We ran HSE06+D3 on GeSe2 (Ibam, No. 72) and found that its calculated Eg^dir is 1.98 eV, its crystallographic density Dx is 4.67 g/cm^3 and its decomposition energy ΔEd (compound minus competing phases) is 46 meV/atom. As measured, GeSe2 (P21/c) has a band gap of 2.5 eV (crystalline). As measured, GeSe2 (orthorhombic) has a density of 4.345 g/cm³.
When CrZn6 (Fm-3m, No. 225) is calculated with r²SCAN, the total magnetic moment per atom is 0.00 Bohr magnetons per atom.
When the (100) surface of LaAgCuGe2 (I-4m2) (8.5 Å film) is calculated with vdW-DF3-opt2 (remark: doubtful: it includes the strain energy of another functional's geometry), the γ_surf is 1.37 J m-2.
We ran r²SCAN on Ca2Au4Ga3Sn (P-4m2, No. 115) (remark: metallic, and in good metals electrons carry most of the heat) and found that its B/G is 4.30, its longitudinal wave velocity is 3.33 km/s, its transverse sound velocity is 1.40 km/s, its average acoustic velocity is 1.59 km/s, its ΘD is 171 K and its minimum phonon thermal conductivity is 0.45 W m-1 K-1.
We ran r²SCAN+rVV10 with HSE06 band edges on R-3m RbLaSe2(0001) on F-43m ZnTe(111)B, fit 2 and found that its valence band offset Ev(RbLaSe2) − Ev(ZnTe) is -1.23 eV and its conduction band offset Ec(RbLaSe2) − Ec(ZnTe) is -0.394 eV.
When Y5BiSe5 (C2/m) is calculated with r²SCAN+rVV10, the real part of the relative permittivity at 633 nm is 4.8 and the imaginary part of the dielectric constant at a wavelength of 633 nm is 1.0.
We ran r²SCAN on Sc2Fe2GeSiB (Cm) and found that its Curie temperature is 287 K, its magnetic ordering temperature in the mean-field approximation is 452 K, its Curie–Weiss θ is -749 K and its magnon bandwidth is 322 meV.
When Bi2CuZrS5 (Cmc2_1, No. 36) is calculated with r²SCAN+rVV10, the n(Bi 6s) per atom summed over filled states is 1.9, the EF-referenced center of mass of the occupied Bi 6s partial DOS is -11.44 eV, the n(Bi 6p) per atom summed over filled states is 2.3, the n(Cu 3d) per atom summed over filled states is 9.6, the EF-referenced center of mass of the occupied Cu 3d partial DOS is -3.15 eV and the n(Zr 4d) per atom summed over filled states is 2.7.
We ran r²SCAN on Mg3MoO6 (R-3) and found that its mean atomic volume is 10.8 Å³/atom.
We ran r²SCAN on LaInAl3 (Imma, No. 74) and found that its EFG Vzz (La) is -0.76 ×10²¹ V/m², its La-site field-gradient asymmetry parameter is 0.80, its abs(CQ) for La is 3.77 MHz, its highest-frequency La NQR line is 0.754 MHz, its EFG Vzz (In) is -10.6 ×10²¹ V/m² and its In-site field-gradient asymmetry parameter is 0.80.
We ran r²SCAN on VFeZn (P3m1, No. 156) and found that its mean atomic volume is 12.7 Å³/atom.
We ran r²SCAN on La3ScAl2O9 (P-3m1) and found that its distance to the convex hull is 51 meV/atom, its crystal binding energy relative to isolated atoms is 6.88 eV/atom and its crystallographic density Dx is 6.30 g/cm^3.
We ran r²SCAN on Sr2IrZn (Amm2, No. 38) and found that its PDOS(EF) of strontium 4d orbitals per eV per atom of Sr is 0.34, its PDOS(EF) of iridium 5d orbitals per eV per atom of Ir is 0.39 and its PDOS(EF) of zinc 3d orbitals per eV per atom of Zn is 0.009.
We ran r²SCAN on RbIrO4 (C2/c, No. 15) and found that its average atomic basin volume of rubidium from Bader analysis is 26.6 Å^3, its average atomic basin volume of iridium from Bader analysis is 10.8 Å^3 and its average atomic basin volume of oxygen from Bader analysis is 15.9 Å^3.
We ran r²SCAN on the As_Si–O_i complex in α-quartz SiO2 (P3_221, No. 154) (remark: the host may rearrange around As_Si–O_i(-3); As_Si–O_i(-3) may not be converged) and found that its Eb for (As_Si–O_i)³⁻ from As_Si⁻ + O_i²⁻ (positive = bound) is -0.91 eV.
We ran HSE on MgZn2O3 (Pmn2_1, No. 31) and found that its calculated VBM–CBM gap is 2.96 eV. Experimentally, MgZn2O3 (alloy, P63mc) has a band gap of 3.99 eV (film, optical transmission).